Computed values

With GGA-PBEsol, we obtain for Sc3BSn (space group Pm-3m) (remark: doubtful: differences from other cells or methods may come from unequal k-meshes, smearings or other settings) a mean linear thermal expansivity at room temperature of 8.873 ×10⁻⁶ K⁻¹, a Grüneisen constant γ at room temperature of 1.287, an isobaric heat capacity at room temperature of 109.20 J/(mol K) and an entropy at 298.15 K of 136.80 J/(mol K). Experimentally, BiVO4 (monoclinic, C2/c) has a linear thermal expansion coefficient of 4.664 10⁻⁶/K (ceramic, 298 to 508 K, dilatometry). With GGA-PBEsol, we obtain for tetragonal zircon BiVO4 a mean linear thermal expansivity at room temperature of 6.911 ×10⁻⁶ K⁻¹, a CTE perpendicular to c at room temperature of 4.233 ×10⁻⁶ K⁻¹, a linear expansion coefficient α_∥c at room temperature of 12.27 ×10⁻⁶ K⁻¹, a Grüneisen constant γ at room temperature of 1.088, an isobaric heat capacity at room temperature of 117.18 J/(mol K) and an entropy at 298.15 K of 144.30 J/(mol K). Calculations on chalcopyrite CuBSe2 with GGA-PBEsol yield a mean linear thermal expansivity at room temperature of 7.918 ×10⁻⁶ K⁻¹, a Grüneisen constant γ at room temperature of 1.131, an isobaric heat capacity at room temperature of 85.44 J/(mol K) and an entropy at 298.15 K of 108.08 J/(mol K). In the lab, Y2O3 (Ia-3) shows a linear thermal expansion coefficient of 7.46 10⁻⁶/K (300 to 1000 K, mean over range), a heat capacity of 102 J/(mol K) (298 K) and a standard entropy of 99.1 J/(mol K) (298.15 K, evaluated compilation). In the lab, Y2O3 (bcc, Ia-3) shows a Grüneisen parameter of 1.09 (high-temperature value, thermal expansion). Calculations on Y2O3 (space group R-3c) with PET-OMAD-S (machine-learned potential) yield a mean linear thermal expansivity at room temperature of 7.701 ×10⁻⁶ K⁻¹, a Grüneisen constant γ at room temperature of 1.404, an isobaric heat capacity at room temperature of 103.05 J/(mol K) and an entropy at 298.15 K of 101.75 J/(mol K).